DFT results

hexagonal LaSH (#187), pressure: 6 GPa by DFT-HSE06 => cell volume per atom 17.0 Å³ per atom
orthorhombic K2RbI3 (#71) by DFT-r2SCAN => cell volume per atom 46.7 Å³ per atom
orthorhombic SrGeOSe2 (#19) by DFT-r2SCAN => cell volume per atom 24.9 Å³ per atom
cubic WSnCu6Se8 (#216) by DFT-r2SCAN => cell volume per atom 22.5 Å³ per atom
monoclinic Al2Na2S3Te (#5) by vdW-DF3-opt2 => cell volume per atom 24.7 Å³ per atom
rhombohedral AlGa4N2As3 (#160) by DFT-HSE06 => cell volume per atom 17.7 Å³ per atom
trigonal Mo4NbV (#164) by DFT-PBEsol => cell volume per atom 15.2 Å³ per atom
trigonal Ni12Zr2Si7 (#147), -2.4% equibiaxial strain in (11-20) by PET-OMAD-S (machine-learned potential) => cell volume per atom 11.8 Å³ per atom
hexagonal Sn3La5P (#193) by DFT-r2SCAN => cell volume per atom 32.3 Å³ per atom
MnNiSi (P63/mmc), at 6 GPa by DFT-r2SCAN (remark: doubtful) => cell volume per atom 11.3 Å³ per atom
trigonal nickel diselenide (#164) by vdW-DF3-opt1 => cell volume per atom 17.5 Å³ per atom [measured: NiSe2 (Pa-3): volume = 17.67 Å³/atom (diffraction)]
rhombohedral TiHfBiAgO6 (#146) by DFT-r2SCAN => cell volume per atom 12.7 Å³ per atom
RhZn3Sb3 (P-31m) by r2SCAN+rVV10 => cell volume per atom 21.2 Å³ per atom
hexagonal GaInLu4N2 (#187) by r2SCAN+SOC => cell volume per atom 18.5 Å³ per atom
tetragonal Al4Cu3La2Mg (#115), -2.4% equibiaxial strain in (100) by DFT-r2SCAN => cell volume per atom 19.3 Å³ per atom
SnGeSiS6 (P1) by r2SCAN+rVV10 => cell volume per atom 23.2 Å³ per atom